Computed values

Ag4O(NO3)2 in #118 was studied in DD-r2SCANH with spin-orbit coupling, where its offset of the lowest direct gap above the band gap computed with DD-r²SCANH equals 0.00 eV.
CdHgC4N4Se2S2 in #5 was studied in r2SCAN, where its cell volume per atom equals 21.8 Å3/atom.
Au9InSn2 in P-1 was studied in r2SCAN, where its worst-axis resistivity scaling figure of merit ρ0 × λ equals 18.9 ×10⁻¹⁶ Ω m².
Within r2SCAN, La3Ir2Si2 in #63 is found to have an interband ε2 averaged over 800–2500 nm of 38.
Within PBEsol+DMFT at 600 K with a fixed double counting, CoPd5Se4 in I222 (double counting: fixed, bands: pbesol, kelvin: 600) is found to have a proportion of states on the magnetic ions at the poorer edge of the DMFT band gap, defined as 0 if the gap is absent or set by a broad band of 0.00 %.
Experimentally, Lu3Al5O12 (Ia-3d) has a shear modulus of 115 GPa (single crystal, from single-crystal elastic constants), a Young's modulus of 300 GPa (ceramic), a Poisson's ratio of 0.247 (single crystal, from single-crystal elastic constants), a density of 6.7 g/cm³ (garnet) and a bulk modulus of 189 GPa (single crystal, from single-crystal elastic constants). lutetium aluminium garnet in #230 was studied in r2SCAN, where its shear modulus μ equals 116 GPa, its Young's modulus equals 291 GPa, its Poisson's ratio σ equals 0.25, its D_calc equals 6.72 g cm⁻³, its K equals 194 GPa and its universal elastic anisotropy index equals 0.01.
Within r2SCAN+rVV10, the (100) face of Cs2Sn2Te5 in #15 is found to have a surface ionization potential of 5.02 eV.
Within r2SCAN, Ta4MnNi in #97 is found to have an unscreened free-electron (Drude) plasma energy of 2.96 eV, a minimum unscreened plasma energy over polarizations of 2.83 eV, a lowest plasmon energy ħω_pl of 20.19 eV, a −ε′/ε″ (633 nm) of 0.09, a solar absorptivity of the opaque material of 38 % and a VLT (10 nm film) of 18 %.
Sr2NI in P63/mmc was studied in r2SCAN+rVV10, where its ab-plane hole mass equals 7.8 mₑ and its effective hole mass along the crystallographic c axis equals 31 mₑ.
Within PBEsol, Be2Zn3Se4Te in R3m is found to have a wavenumber of the lowest-lying optical phonon at the Brillouin zone centre (negative if imaginary) of 39.59 1/cm.
Within TASK, MgVO3 in Cmcm (+0.8% biaxial strain in the (100) plane) is found to have a highest spin moment of any atom of 1.136 Bohr magnetons.
zinc fluoborate in #15 was studied in r2SCAN+rVV10, where its shear modulus μ equals 6.9 GPa, its Young's modulus equals 17.5 GPa, its Poisson's ratio σ equals 0.27, its D_calc equals 3.16 g cm⁻³, its K equals 8.7 GPa and its universal elastic anisotropy index equals 6.0.
Within r2SCAN+rVV10, KN3(112)/GaAs(100) is found to have a W_sep of 0.510 J m-2, a shortest interatomic distance across the interface of 2.17 angstrom and an interfacial dipole of -2.03 eV.
Within LAK, dithorium trisulfide in #62 is found to have a calculated band-gap energy of 0.00 eV.
Within r2SCAN, Pt4GaSb in #123 is found to have a ⟨q_Bader⟩(Pt) of -0.50 e, a ⟨q_Bader⟩(Ga) of 0.93 e and a ⟨q_Bader⟩(Sb) of 1.05 e.
Sr2Cu2CoO2Se2 in I4/mmm was studied in r2SCAN, where its bulk modulus K equals 84 GPa.
When Ni3S4 (Fd-3m) is measured, the formation enthalpy is -301.2 kJ/mol (298 K). trinickel tetrasulfide in #227 was studied in r2SCAN, where its E_form equals -0.48 eV per atom.
Within r2SCAN, Ce2ZnNiN in #123 is found to have a wavenumber of the lowest-lying optical phonon at the Brillouin zone centre (negative if imaginary) of -46.89 1/cm.
CaGe2Br6 in R-3m was studied in LDA, where its cell volume per atom equals 27.9 Å3/atom.
Measurements on TeF4 (orthorhombic, P212121) find a density of 4.22 g/cm³ (single crystal, pycnometry). TeF4 in P41 was studied in r2SCAN+rVV10, where its D_calc equals 3.26 g cm⁻³, its energy relative to competing phases equals 53 meV/atom and its crystal binding energy relative to isolated atoms equals 3.43 eV per atom.
Mg2In6Sn in P-1 was studied in r2SCAN, where its density of states at the Fermi level equals 0.40 per eV per atom.
Within r2SCAN, Y3Ir2Ge3 in #63 (remark: metallic, and in good metals electrons carry most of the heat) is found to have a ratio of bulk modulus to shear modulus of 2.04, a longitudinal acoustic velocity of 4.61 km/s, a S-wave velocity VS of 2.51 km/s, an average speed of sound of 2.80 km/s, a Debye temperature of 307 K and a κ_min of 0.73 W m⁻¹ K⁻¹.
Within r2SCAN+rVV10 shifted to the HSE06 gap, CsCu2ICl2 in #11 is found to have a RI at 589 nm (47° from the c axis) of 1.95, a real part of the refractive index for E ∥ b at 589 nm of 1.98 and a refractive index n at 26° from [100] (λ = 589 nm) of 2.01.
Pd5Ag2Au5 in #12 was studied in r2SCAN, where its cell volume per atom equals 16.3 Å3/atom.